Simulation summary

Formula	Space group	expt.	Theory	Result
ordered Hf0.5Zr0.5O2	#65	-	DFT-r2SCAN	lowest zone-center optical phonon frequency (negative if imaginary) 113.8 1/cm; mean coefficient of linear thermal expansion at T = 300 K 2.572 ×10⁻⁶ K⁻¹; Gruneisen gamma at 300 K 0.674; molar heat capacity at constant pressure and 300 K 57.69 J/(mol K); entropy S at T = 298.15 K 58.74 J/(mol K)
L12 Cu3Al	-	Cu3Al (phase not stated): heat capacity 96.4 J/(mol K) (298 K)	PET-OMAD-S (machine-learned potential)	lowest zone-center optical phonon frequency (negative if imaginary) 160.0 1/cm; mean coefficient of linear thermal expansion at T = 300 K 21.78 ×10⁻⁶ K⁻¹; Gruneisen gamma at 300 K 2.759; molar heat capacity at constant pressure and 300 K 98.12 J/(mol K); entropy S at T = 298.15 K 124.64 J/(mol K)
MgY2Ag	#225	-	DFT-PBEsol	lowest zone-center optical phonon frequency (negative if imaginary) 71.72 1/cm; mean coefficient of linear thermal expansion at T = 300 K 15.06 ×10⁻⁶ K⁻¹; Gruneisen gamma at 300 K 1.529; molar heat capacity at constant pressure and 300 K 101.28 J/(mol K); entropy S at T = 298.15 K 174.84 J/(mol K)
Sc3AlN4	Cmmm	-	DFT-PBEsol	lowest zone-center optical phonon frequency (negative if imaginary) 176.0 1/cm; mean coefficient of linear thermal expansion at T = 300 K 8.486 ×10⁻⁶ K⁻¹; Gruneisen gamma at 300 K 1.908; molar heat capacity at constant pressure and 300 K 150.80 J/(mol K); entropy S at T = 298.15 K 119.12 J/(mol K)
Y2Se2Te	#71	-	DFT-r2SCAN	lowest zone-center optical phonon frequency (negative if imaginary) 41.78 1/cm; mean coefficient of linear thermal expansion at T = 300 K 8.123 ×10⁻⁶ K⁻¹; Gruneisen gamma at 300 K 0.797; molar heat capacity at constant pressure and 300 K 121.00 J/(mol K); entropy S at T = 298.15 K 203.70 J/(mol K)
Sc2AlN3	#59	-	PET-OMAD-S (machine-learned potential)	lowest zone-center optical phonon frequency (negative if imaginary) 92.30 1/cm; mean coefficient of linear thermal expansion at T = 300 K 9.041 ×10⁻⁶ K⁻¹; Gruneisen gamma at 300 K 1.959; molar heat capacity at constant pressure and 300 K 112.26 J/(mol K); entropy S at T = 298.15 K 90.18 J/(mol K)
hexagonal close-packed Pd	-	Pd (Fm-3m): linear thermal expansion coefficient 11.7 10⁻⁶/K (annealed), heat capacity 25.9 J/(mol K) (273 to 373 K, 99.5% purity), standard entropy 8.9 cal/(mol K) (298 K); Pd (fcc, Fm-3m): Grüneisen parameter 2.23	DFT-PBEsol	lowest zone-center optical phonon frequency (negative if imaginary) 71.31 1/cm; mean coefficient of linear thermal expansion at T = 300 K 10.75 ×10⁻⁶ K⁻¹; Gruneisen gamma at 300 K 2.268; molar heat capacity at constant pressure and 300 K 25.83 J/(mol K); entropy S at T = 298.15 K 37.45 J/(mol K)
InGa2Sb3	#44	-	PET-OMAD-S (machine-learned potential)	lowest zone-center optical phonon frequency (negative if imaginary) 41.06 1/cm; mean coefficient of linear thermal expansion at T = 300 K 6.191 ×10⁻⁶ K⁻¹; Gruneisen gamma at 300 K 0.645; molar heat capacity at constant pressure and 300 K 144.36 J/(mol K); entropy S at T = 298.15 K 248.22 J/(mol K)
HgSnSe	P3m1	-	DFT-PBEsol	lowest zone-center optical phonon frequency (negative if imaginary) 69.96 1/cm; mean coefficient of linear thermal expansion at T = 300 K 25.13 ×10⁻⁶ K⁻¹; Gruneisen gamma at 300 K 1.292; molar heat capacity at constant pressure and 300 K 75.96 J/(mol K); entropy S at T = 298.15 K 159.72 J/(mol K)
TiTaAl2	#47	-	DFT-PBEsol	lowest zone-center optical phonon frequency (negative if imaginary) 91.70 1/cm; mean coefficient of linear thermal expansion at T = 300 K 8.054 ×10⁻⁶ K⁻¹; Gruneisen gamma at 300 K 1.460; molar heat capacity at constant pressure and 300 K 92.40 J/(mol K); entropy S at T = 298.15 K 107.20 J/(mol K)
In3AsSb2	#156	-	PET-OMAD-S (machine-learned potential)	lowest zone-center optical phonon frequency (negative if imaginary) 33.66 1/cm; mean coefficient of linear thermal expansion at T = 300 K 7.127 ×10⁻⁶ K⁻¹; Gruneisen gamma at 300 K 0.776; molar heat capacity at constant pressure and 300 K 145.20 J/(mol K); entropy S at T = 298.15 K 254.94 J/(mol K)
GaAlAs2	Pmm2	-	PET-OMAD-S (machine-learned potential)	lowest zone-center optical phonon frequency (negative if imaginary) 55.95 1/cm; mean coefficient of linear thermal expansion at T = 300 K 4.552 ×10⁻⁶ K⁻¹; Gruneisen gamma at 300 K 0.540; molar heat capacity at constant pressure and 300 K 91.20 J/(mol K); entropy S at T = 298.15 K 125.56 J/(mol K)
AgSbTe2	R-3m	AgSbTe2 (Fm-3m): Grüneisen parameter 2.05, standard entropy 204.6 J/(mol K) (298 K, EMF); AgSbTe2 (disordered rock salt, Fm-3m): heat capacity 105 J/(mol K) (ceramic, 295 K, differential scanning calorimetry)	PET-OMAD-S (machine-learned potential)	lowest zone-center optical phonon frequency (negative if imaginary) 76.94 1/cm; mean coefficient of linear thermal expansion at T = 300 K 26.92 ×10⁻⁶ K⁻¹; Gruneisen gamma at 300 K 2.858; molar heat capacity at constant pressure and 300 K 105.12 J/(mol K); entropy S at T = 298.15 K 197.80 J/(mol K)
B33 HfNi	Cmcm	-	DFT-PBEsol	lowest zone-center optical phonon frequency (negative if imaginary) 94.18 1/cm; mean coefficient of linear thermal expansion at T = 300 K 8.228 ×10⁻⁶ K⁻¹; Gruneisen gamma at 300 K 1.571; molar heat capacity at constant pressure and 300 K 49.22 J/(mol K); entropy S at T = 298.15 K 74.16 J/(mol K)
epsilon-Ti2N	P42/mnm	-	DFT-r2SCAN	lowest zone-center optical phonon frequency (negative if imaginary) 77.52 1/cm; mean coefficient of linear thermal expansion at T = 300 K 5.643 ×10⁻⁶ K⁻¹; Gruneisen gamma at 300 K 1.383; molar heat capacity at constant pressure and 300 K 59.07 J/(mol K); entropy S at T = 298.15 K 51.99 J/(mol K)
Ir3S8	#148	-	PET-OMAD-S (machine-learned potential)	lowest zone-center optical phonon frequency (negative if imaginary) 100.1 1/cm; mean coefficient of linear thermal expansion at T = 300 K 6.648 ×10⁻⁶ K⁻¹; Gruneisen gamma at 300 K 0.970; molar heat capacity at constant pressure and 300 K 237.7 J/(mol K); entropy S at T = 298.15 K 259.7 J/(mol K)
ordered Sc0.25In0.25Al0.5N	#10	-	DFT-r2SCAN	lowest zone-center optical phonon frequency (negative if imaginary) 156.1 1/cm; mean coefficient of linear thermal expansion at T = 300 K 8.149 ×10⁻⁶ K⁻¹; Gruneisen gamma at 300 K 1.882; molar heat capacity at constant pressure and 300 K 37.12 J/(mol K); entropy S at T = 298.15 K 30.06 J/(mol K)
SnSi11	Pmm2	-	DFT-r2SCAN	lowest zone-center optical phonon frequency (negative if imaginary) 76.20 1/cm; mean coefficient of linear thermal expansion at T = 300 K 2.850 ×10⁻⁶ K⁻¹; Gruneisen gamma at 300 K 0.487; molar heat capacity at constant pressure and 300 K 243.0 J/(mol K); entropy S at T = 298.15 K 250.1 J/(mol K)
NbCoSi	#216	-	DFT-r2SCAN	lowest zone-center optical phonon frequency (negative if imaginary) 289.9 1/cm; mean coefficient of linear thermal expansion at T = 300 K 5.762 ×10⁻⁶ K⁻¹; Gruneisen gamma at 300 K 1.466; molar heat capacity at constant pressure and 300 K 65.28 J/(mol K); entropy S at T = 298.15 K 65.55 J/(mol K)
In2Al2AsSb3	P-4m2	-	PET-OMAD-S (machine-learned potential)	lowest zone-center optical phonon frequency (negative if imaginary) 39.56 1/cm; mean coefficient of linear thermal expansion at T = 300 K 4.739 ×10⁻⁶ K⁻¹; Gruneisen gamma at 300 K 0.533; molar heat capacity at constant pressure and 300 K 188.08 J/(mol K); entropy S at T = 298.15 K 302.72 J/(mol K)
Mg2PdAg	#225	-	DFT-r2SCAN	lowest zone-center optical phonon frequency (negative if imaginary) 95.37 1/cm; mean coefficient of linear thermal expansion at T = 300 K 17.72 ×10⁻⁶ K⁻¹; Gruneisen gamma at 300 K 1.978; molar heat capacity at constant pressure and 300 K 97.64 J/(mol K); entropy S at T = 298.15 K 142.92 J/(mol K)
L12 YTl3	-	-	DFT-r2SCAN	lowest zone-center optical phonon frequency (negative if imaginary) 58.11 1/cm; mean coefficient of linear thermal expansion at T = 300 K 20.99 ×10⁻⁶ K⁻¹; Gruneisen gamma at 300 K 2.191; molar heat capacity at constant pressure and 300 K 104.12 J/(mol K); entropy S at T = 298.15 K 215.24 J/(mol K)
alpha-CdSO4	-	heat capacity 99.6 J/(mol K) (298.15 K, calorimetry), standard entropy 123 J/(mol K) (orthorhombic, 298 K)	DFT-PBEsol	lowest zone-center optical phonon frequency (negative if imaginary) 61.81 1/cm; mean coefficient of linear thermal expansion at T = 300 K 9.009 ×10⁻⁶ K⁻¹; Gruneisen gamma at 300 K 0.643; molar heat capacity at constant pressure and 300 K 102.30 J/(mol K); entropy S at T = 298.15 K 127.02 J/(mol K)
Sc2AsSe	#123	-	DFT-r2SCAN	lowest zone-center optical phonon frequency (negative if imaginary) 97.83 1/cm; mean coefficient of linear thermal expansion at T = 300 K 11.74 ×10⁻⁶ K⁻¹; CTE perpendicular to c at 300 K 11.90 ×10⁻⁶ K⁻¹; linear thermal expansion coefficient parallel to the c axis at 300 K 11.41 ×10⁻⁶ K⁻¹; Gruneisen gamma at 300 K 1.672; molar heat capacity at constant pressure and 300 K 96.32 J/(mol K)
SiGe	Pnnm	-	DFT-PBEsol	lowest zone-center optical phonon frequency (negative if imaginary) 67.94 1/cm; mean coefficient of linear thermal expansion at T = 300 K 3.949 ×10⁻⁶ K⁻¹; Gruneisen gamma at 300 K 0.571; molar heat capacity at constant pressure and 300 K 43.18 J/(mol K); entropy S at T = 298.15 K 51.58 J/(mol K)
Y2O2Te	#139	-	PET-OMAD-S (machine-learned potential)	lowest zone-center optical phonon frequency (negative if imaginary) 46.70 1/cm; mean coefficient of linear thermal expansion at T = 300 K 21.82 ×10⁻⁶ K⁻¹; CTE perpendicular to c at 300 K 2.924 ×10⁻⁶ K⁻¹; linear thermal expansion coefficient parallel to the c axis at 300 K 59.60 ×10⁻⁶ K⁻¹; Gruneisen gamma at 300 K 2.658; molar heat capacity at constant pressure and 300 K 112.35 J/(mol K)
TiZrB4	P6/mmm	-	DFT-r2SCAN	lowest zone-center optical phonon frequency (negative if imaginary) 248.4 1/cm; mean coefficient of linear thermal expansion at T = 300 K 4.838 ×10⁻⁶ K⁻¹; CTE perpendicular to c at 300 K 4.004 ×10⁻⁶ K⁻¹; linear thermal expansion coefficient parallel to the c axis at 300 K 6.505 ×10⁻⁶ K⁻¹; Gruneisen gamma at 300 K 1.331; molar heat capacity at constant pressure and 300 K 92.70 J/(mol K)
Sc3SiC	Pm-3m	-	DFT-PBEsol	lowest zone-center optical phonon frequency (negative if imaginary) 184.5 1/cm; mean coefficient of linear thermal expansion at T = 300 K 8.150 ×10⁻⁶ K⁻¹; Gruneisen gamma at 300 K 1.350; molar heat capacity at constant pressure and 300 K 107.25 J/(mol K); entropy S at T = 298.15 K 117.05 J/(mol K)
Ta2WRu	F-43m	-	DFT-r2SCAN	lowest zone-center optical phonon frequency (negative if imaginary) 153.7 1/cm; mean coefficient of linear thermal expansion at T = 300 K 5.844 ×10⁻⁶ K⁻¹; Gruneisen gamma at 300 K 1.861; molar heat capacity at constant pressure and 300 K 97.72 J/(mol K); entropy S at T = 298.15 K 138.04 J/(mol K)
Y2AsSe	#59	-	DFT-PBEsol	lowest zone-center optical phonon frequency (negative if imaginary) 75.40 1/cm; mean coefficient of linear thermal expansion at T = 300 K 10.48 ×10⁻⁶ K⁻¹; Gruneisen gamma at 300 K 1.544; molar heat capacity at constant pressure and 300 K 97.48 J/(mol K); entropy S at T = 298.15 K 140.76 J/(mol K)
BVO4	I41/amd	-	PET-OMAD-S (machine-learned potential)	lowest zone-center optical phonon frequency (negative if imaginary) 161.9 1/cm; mean coefficient of linear thermal expansion at T = 300 K 3.964 ×10⁻⁶ K⁻¹; CTE perpendicular to c at 300 K 4.572 ×10⁻⁶ K⁻¹; linear thermal expansion coefficient parallel to the c axis at 300 K 2.749 ×10⁻⁶ K⁻¹; Gruneisen gamma at 300 K 1.001; molar heat capacity at constant pressure and 300 K 89.58 J/(mol K)
GeSi2	I-4m2	-	PET-OMAD-S (machine-learned potential)	lowest zone-center optical phonon frequency (negative if imaginary) 94.13 1/cm; mean coefficient of linear thermal expansion at T = 300 K 3.338 ×10⁻⁶ K⁻¹; Gruneisen gamma at 300 K 0.479; molar heat capacity at constant pressure and 300 K 63.48 J/(mol K); entropy S at T = 298.15 K 72.18 J/(mol K)